Computed values

At the DFT (r2SCAN) level, rhombohedral Hf4CN2S2 (R-3m) shows a heat of formation of -1.74 eV atom⁻¹.
At the PBE+D3(BJ) level, an atomically thin sheet of trigonal PtAsBr (P3m1) (2-layer slab) shows an energy of cleavage of 0.47 J/m2.
According to r²SCAN+rVV10, orthorhombic Rb2Ni3S4 (Fmmm) has a ρ of 4.06 g/cm^3, an energy above the convex hull of competing phases of -95 meV atom⁻¹ and an E_coh per atom of 4.07 eV atom⁻¹.
According to WC, rocksalt scandium monoselenide (Fm-3m) (uniaxial strain ∥ [111]: +1.6%) (remark: without LO-TO splitting) has a maximum zone-center phonon frequency (no LO-TO splitting) of 239 cm^-1.
According to DFT-PBEsol, rhombohedral TiSiC2 (R3m) (uniaxial strain ∥ [1-100]: +1%) has a polycrystalline longitudinal sound velocity of 8.763 km/s, a v_t (polycrystal) of 4.300 km/s and a Debye temperature Θ_D from the average sound velocity of 634.5 K.
At the hybrid DFT (HSE06) level, tetragonal BaZn7S8 (P-4m2) shows a calculated lowest direct bandgap of 2.55 eV.
At the VASP (PBEsol with hybrid band edges) level, GaP doped to 10^17 cm⁻³ with magnesium, grown at 720 °C in 10^−1 bar of hydrogen with the anion chemical potential a fraction 0.5 of the way from the anion-poor to the anion-rich limit, and subsequently annealed at 550 °C shows a log₁₀(p/cm⁻³) of 16.98, a common logarithm of the compensating charge per cubic centimetre of 13.9 and a supersaturation (μ − μ_sat) of -0.0891 eV.
According to r²SCAN+rVV10, TbBiTe3 (C2/m) (remark: 4f moments left out) has a net spin moment of 0.00 Bohr magnetons per atom.
According to HSE06+D3, rhombohedral Tl2Sn2TeS2 (R-3m) has a cell volume per atom of 27.6 Å³/atom.
At the DFT-PBE level, WC-type molybdenum monocarbide (pressure: 20 GPa) shows a ρλ figure of merit for basal-plane transport of 14.98 10⁻¹⁶ Ω m² and a ρλ figure of merit for c-axis transport of 18.16 10⁻¹⁶ Ω m².
According to r²SCAN+D4, monoclinic AgSCN (silver sulfocyanide) (C2/m) has a heat of formation of 0.26 eV atom⁻¹. Experimentally, AgSCN (thiocyanate, C2/c) has a formation enthalpy of 21 kcal/mol (298 K).
At the DFT-PBE level, BN (F-43m) shows a static dielectric constant κ of 7.0. When it is measured, the static permittivity is 7.1 (zincblende).
According to DFT (r2SCAN), orthorhombic PrAuAs2 (Cmce) has a heat of formation of -0.87 eV atom⁻¹.
At the r²SCAN, for the best-conducting or the mean polarisation level, Li2PdPt (R3m) shows a lowest plasmon energy for the most conductive or the average polarisation of 8.98 eV.
At the DFT-PBE level, D022 TiAl3 (I4/mmm) (+1.5% biaxial strain in the (001) plane) shows a frequency of the lowest Γ-point optical mode (negative values denote imaginary frequencies) of 193.9 cm^-1.
According to LAK, Nb on the Mo site in a sheet of ZrMo2O8 (zirconium(IV) molybdate) (25% Nb-doped) (remark: doubtful: the cells may differ in a second way, such as a distortion that only some of them made, so their differences needn't come from the stated change) has a maximum atom-resolved spin moment of 0.715 μB.
According to DFT-PBE, cubic AuSb2 (gold diantimonide) (Pa-3) (pressure: 2 GPa) has an average DOS within approximately ±0.4 eV of the Fermi level of 0.417 states/eV per atom.
According to DFT (r2SCAN), monoclinic Sr3TeS2 (C2/m) has a heat of formation of -2.27 eV atom⁻¹.
At the DFT (r2SCAN) level, rhombohedral NaAsCO (R3m) shows a ρ of 1.801 g/cm^3, a mean nearest-neighbour distance of 1.762 Å, a unit cell dimension a of 5.043 Å and an As-site bond distance averaged over the first neighbor shell of 1.756 Å.
According to DFT-PBEsol, hexagonal LuZnSi (P-6m2) has a ρ of 8.28 g/cm^3 and a DOS(E_F) of 0.36 per eV per atom.
At the a learned potential, Reuss's bound at 300 K, on a structure that the potential relaxed and DFT didn't level, orthorhombic TcCdB4 (Pbam) shows a MLIP-predicted bulk modulus (Reuss average) at room temperature of 209.4 GPa.
According to DFT (r2SCAN), orthorhombic Cs2MgSi4 (I222) has a net spin moment of 0.00 Bohr magnetons per atom.
At the DFT (r2SCAN) level, In3S5 (C2) shows a cell volume per atom of 25.4 Å³/atom.
According to DFT (r2SCAN), triclinic H5As3O10 (triarsenic acid) (P1) has a cell volume per atom of 11.6 Å³/atom. Experimentally, H5As3O10 (P-1) has a volume of 10.29 Å³/atom (diffraction).